Simulation summary

crystal & symmetry & case & functional & remark & result & observed \\
\hline
AlF3 (aluminium trifluoride) & Cmcm, #63 & Mg_{Al}, site 4a at 0 0 0, in the growth that favours it most & r2SCAN with HSE06 band edges & further charges may be stable & defect formation energy of the 0 charge state for EF at the valence band edge 1.03 eV; defect formation energy of the -1 charge state for EF at the valence band edge 4.31 eV & - \\
C8H8BrClO & P21/c, #14 & - & r2SCAN+rVV10 shifted to the HSE06 gap & - & energy at which direct absorption first reaches 1 per micrometre 4.66 eV; calculated absorption onset relative to the band gap 0.26 eV; energy at which direct absorption first reaches 10 per micrometre 4.82 eV; coefficient of direct absorption for 589 nm light 0.00 per μm; ideal solar cell efficiency for a 0.5 μm thick absorber with direct absorption only 0.0 % & - \\
Ba2CaSnTe4 & P2/m, #10 & electrons in the conduction band & HSE06+SOC & - & maximum PF/τ at 300 K 10 ×10¹⁰ W/(m K² s); maximum PF/τ at 600 K 34 ×10¹⁰ W/(m K² s); maximum PF/τ at 900 K 61 ×10¹⁰ W/(m K² s) & - \\
MnRuRhSi & F-43m & - & r2SCAN meta-GGA & - & logarithmic volume derivative of the magnetic moment 0.42; bulk modulus under hydrostatic loading 239 GPa & - \\
ordered TiTa0.5Nb0.5 & Cmcm, #63 & - & r2SCAN meta-GGA & - & partial DOS of Ti 3d states at EF per eV and Ti atom 1.17; partial DOS of Ta 5d states at EF per eV and Ta atom 0.95; partial DOS of Nb 4d states at EF per eV and Nb atom 0.92 & - \\
La2Ag2O2SeS & P4mm, #99 & - & r2SCAN meta-GGA & - & refractive index n⊥ for polarisation normal to c 2.571; refractive index nc (E ∥ c) 2.494 & - \\
Y4N2Se2S & C2/m, #12 & - & r2SCAN+SOC & - & intrinsic electrical conductivity in the most conductive direction divided by the relaxation time at 900 K 0.00024 ×10¹⁸ per Ω m s; σ2/τ (undoped, 900 K) 0.00014 ×10¹⁸ per Ω m s; smallest principal value of intrinsic σ/τ at 900 K 5.4e-05 ×10¹⁸ per Ω m s & - \\
Ru2Ir3Co & Amm2 & -1% uniaxial strain along [100] & DFT (PBEsol) & - & density of states N(E) averaged over approximately EF ± 0.2 eV 1.056 states/eV per atom; spin polarisation in the vicinity of the Fermi level 1.85 %; largest local magnetic moment (spin contribution) 0.814 μ_B; ΔE vs. the undeformed cell 2.300 meV per atom; uniaxial stress σ (positive in tension) -5.559 GPa & - \\
Mo2B & P-31m & - & DFT-LDA & - & calculated VBM–CBM gap 0.00 eV & Mo2B (I4/mcm): band gap 0 eV (a metal, no gap) \\
NaLiHgF6 & P312, #149 & - & PET-MAD-S 1.6 (machine-learned potential) & - & ΔEf -1.93 eV/atom & - \\
K3Bi3UTe8 & R-3m, #166 & - & r2SCAN+rVV10 & - & K 3p orbital occupancy per atom 6.0; centroid of the occupied K 3p PDOS (E_VBM = 0) -14.06 eV; Bi 6s orbital occupancy per atom 2.0; centroid of the occupied Bi 6s PDOS (E_VBM = 0) -10.56 eV; Bi 6p orbital occupancy per atom 2.5; U 6d orbital occupancy per atom 2.4 & - \\
BaIrNiAu & R3m & - & r2SCAN meta-GGA & - & density of states N(E) averaged over approximately EF ± 0.2 eV 0.538 states/eV per atom; average band velocity magnitude at EF 3.652 10⁵ m/s; free-carrier plasma energy averaged over all directions 3.218 eV; ab-plane unscreened plasma frequency 3.756 eV; unscreened plasma frequency along c 1.685 eV; product of resistivity and electron mean free path, averaged over directions 20.50 10⁻¹⁶ Ω m² & - \\
TiNb2Al9 & Fmmm, #69 & - & PET-OMat-S (machine-learned potential) & without LO-TO splitting & highest phonon wavenumber at q = 0 (without LO–TO splitting) 374 cm⁻¹ & - \\
TaOBr3 (tantalum oxide tribromide) & P21/m, #11 & - & r2SCAN meta-GGA & - & shear modulus μ 12 GPa; modulus of elasticity 29 GPa & - \\
alpha-cobalt(II) metavanadate & - & at 300 K & r2SCAN+U & - & median group velocity of heat-carrying phonons along the direction of highest thermal conductivity 3.1 km/s; κ-weighted median phonon lifetime for transport along the most conductive direction 1.5 ps & - \\
LiFeCr4O8 & F-43m & - & HSE06 hybrid DFT & - & calculated min. direct gap 2.90 eV & - \\
VW & - & (001) slab, about 9 Å thick ({110} on the underlying cubic axes), with Hf for the outermost V & DFT (PBEsol) & - & average distance from each atom to its closest neighbor 2.643 angstrom; thickness t measured between outermost atomic centres 6.964 angstrom; minimum distance d_min from a substitution site to any atom in the rest of the slab 2.651 angstrom & - \\
Bi2Te2O7 & C2/m & - & r2SCAN meta-GGA & - & ΔEf -1.18 eV/atom & - \\
Y12Co6Cu & Im-3 & - & r2SCAN meta-GGA & - & electric field gradient Vzz at Cu 0.00 ×10²¹ V/m² & - \\
K6InTe4Cl & P63mc, #186 & - & r2SCAN+rVV10 & - & basal-plane hole effective mass 3.0 m₀; m*h,∥c 0.59 m₀ & - \\
InBr (indium monobromide) & Cmcm, #63 & - & PET-MAD (a learned potential that was trained on r2SCAN), at its own relaxed structure and not DFT's & - & ΔEf -0.77 eV/atom & formation enthalpy -173.8 kJ/mol (298 K) \\
scandium-oxygen glass (40 at.% Sc and 60 at.% O) & - & F_{O}, mean over sites & HSE06 hybrid DFT & this method missed its lab check; a learned potential made the glass; only 2 of 6 sites gave a value & vertical level position in the gap measured from EV, charge change 0 to +1 3.76 eV; 0 → +1 charge transition level below the conduction band bottom, atoms fixed in the relaxed structure of charge state 0 1.79 eV & - \\
Be2SiO4 (beryllium orthosilicate) & Pmn21, #31 & - & AFQMC on cohesion (with the RPA's size correction) & - & atomisation energy per atom calculated with AFQMC 6.25 eV/atom; fraction of the cohesive energy due to electron correlation 27 % & - \\
NH4Co(HCO2)Cl2 & C2/c, #15 & - & r2SCAN+U+rVV10 & - & total magnetic moment per atom 0.00 Bohr magnetons per atom & - \\
Li4NBr & R-3m, #166 & - & DFT (PBEsol) & - & lowest optical-branch frequency at the BZ center (negative for an imaginary mode) 117.6 cm⁻¹; direction-averaged optical dielectric constant 4.448; mean κ_lat (T = 300 K) 3.192 W/m·K; lattice thermal conductivity perpendicular to the c axis at 300 K 3.356 W/m·K; lattice thermal conductivity in the c direction at 300 K 2.863 W/m·K; average lattice thermal conductivity of the isotopically pure crystal at 300 K 3.223 W/m·K & - \\
B19 VPt (0 0 1) surface & - & 9.5 Å film & rev-vdW-DF2 & - & WF 5.31 eV & - \\
V12CuGe3 & Pmmm, #47 & - & DFT (PBEsol) & - & total magnetic moment per atom 0.00 Bohr magnetons per atom & - \\
K5Ti3F14 & P4/mnc & - & r2SCAN+U shifted to the HSE06 gap & - & ordinary index no at 589 nm (E ⊥ c) 1.49; refractive index at 589 nm for light polarized along c 1.47 & - \\
HfSiO4 (hafnium(IV) silicate) & - & Al_{i} migration, zircon-type, q=+3 & RPA+ on HSE06's orbitals & this method missed its lab check & migration energy along the [0 0 1] direction 0.57 eV & - \\
Sr4AlTaO8 (0 1 0) surface & Cmmm, #65 & top layer Sr2O2, then AlTaO4 & r2SCAN meta-GGA & - & directionally averaged tensile surface stress 1.7 N/m & - \\
Li2HfI6 & P-31m, #162 & - & DFT-LDA & - & incompressibility 20 GPa & - \\
wurtzite-derived Zn2PN3 & - & - & r2SCAN meta-GGA & - & Zn 3d orbital occupancy per atom 10; centroid of the occupied Zn 3d PDOS (E_VBM = 0) -5.58 eV; P 3p orbital occupancy per atom 1.4; centroid of the occupied P 3p PDOS (E_VBM = 0) -6.54 eV; N 2p orbital occupancy per atom 4.6; centroid of the occupied N 2p PDOS (E_VBM = 0) -3.85 eV & - \\